First-principles data

r2SCAN+U run on Cu₂Ti₃Sb(PO₄)₆ [R3, rhombohedral] finished: mean atomic volume = 12.6 A^3/atom
hybrid DFT (HSE06) run on CsZnTiOF₅ [Imma, orthorhombic] finished: mean atomic volume = 15.7 A^3/atom
DFT (PBEsol) run on Si₂C₃ [Cm, monoclinic] finished: mean atomic volume = 9.6 A^3/atom
r2SCAN+U run on TiSbO₂ [Cmc2₁, orthorhombic] finished: mean atomic volume = 15.3 A^3/atom
DFT (r2SCAN) run on FeIrPt₂ [Cmmm, orthorhombic] finished: mean atomic volume = 14.4 A^3/atom
DFT (PBEsol) run on Pd₂Pt₇AuAg [Cm, monoclinic] finished: mean atomic volume = 15.2 A^3/atom
DFT (PBEsol) run on W6CoPtNi4 [Amm2] finished: mean atomic volume = 13.3 A^3/atom
PET-OMat-S (machine-learned potential) run on Pt₃Cu₂ [R-3m, rhombohedral], under 16 GPa finished: mean atomic volume = 13.3 A^3/atom
DFT (r2SCAN) run on La2FeCo3 [Cmcm] finished: mean atomic volume = 17.5 A^3/atom
DFT (r2SCAN) run on Ba3Sr8Ca3 [C2/m] finished: mean atomic volume = 56.5 A^3/atom
PET-OMAD-S (machine-learned potential) run on ScSbSe [P4/nmm, tetragonal] finished: mean atomic volume = 22.3 A^3/atom
hybrid DFT (HSE06) run on In₃Ga₄P₆As [R3m, rhombohedral], +3% (0001) biaxial strain finished: mean atomic volume = 24.1 A^3/atom
DFT (r2SCAN) run on Cu₁₅AuAl₄ [P4/mmm, tetragonal] finished: mean atomic volume = 12.3 A^3/atom
HSEsol run on Mg₄Be₃ZnH₁₆ [Pm, monoclinic] finished: mean atomic volume = 9.1 A^3/atom
hybrid DFT (HSE06) run on Ba₂Cd₂Au₄ZnAg [C222, orthorhombic] finished: mean atomic volume = 25.2 A^3/atom
r2SCAN+rVV10 run on CuAlTeS [I212121] finished: mean atomic volume = 22.3 A^3/atom
SG4 run on Ba8P4SO [C2/m] finished: mean atomic volume = 33.2 A^3/atom
DFT (r2SCAN) run on CsAsF₆ [R-3, rhombohedral] finished: mean atomic volume = 17.0 A^3/atom
DFT (r2SCAN) run on UFeB₄ [Pbam, orthorhombic] finished: mean atomic volume = 9.6 A^3/atom
DFT (r2SCAN) run on Fe₇Zn [I4/mmm, tetragonal] finished: mean atomic volume = 11.9 A^3/atom
PET-OMat-S (machine-learned potential) run on AuAg₂Zn [P4/mmm, tetragonal] finished: mean atomic volume = 17.0 A^3/atom
rVV10 run on CH₃SiNO [Pnma, orthorhombic], -1% (001) biaxial strain finished: mean atomic volume = 12.0 A^3/atom
PET-OMat-S (machine-learned potential) run on Ti4InSiC2 [P-6m2] finished: mean atomic volume = 14.1 A^3/atom
DFT (r2SCAN) run on spinel Sn₃N₄ [Fd-3m, cubic] finished: mean atomic volume = 13.2 A^3/atom
DFT-LDA run on Au2AgZn [Cmmm] finished: mean atomic volume = 15.8 A^3/atom
DFT (r2SCAN) run on BaAu₂O₄ [I4₁/a, tetragonal] finished: mean atomic volume = 15.4 A^3/atom; vs experiment: volume 15.14 Å³/atom (diffraction)
SevenNet-0 (machine-learned potential) run on Mg2CdZn2O5 [I-4m2] finished: mean atomic volume = 13.2 A^3/atom
r2SCAN+U+rVV10 run on CsCaMnCl₆ [C2, monoclinic] finished: mean atomic volume = 32.5 A^3/atom
DFT (r2SCAN) run on La2Rh2Sb [P4/mbm] finished: mean atomic volume = 23.2 A^3/atom
DFT (PBEsol) run on CuInAl₂Ga₂O₈ [Imm2, orthorhombic] finished: mean atomic volume = 10.4 A^3/atom
DFT (r2SCAN) run on CeMgGeH [P4/nmm, tetragonal] finished: mean atomic volume = 18.4 A^3/atom
r2SCAN+U+rVV10 run on NaCdMnCl₅ [C2/c, monoclinic] finished: mean atomic volume = 25.5 A^3/atom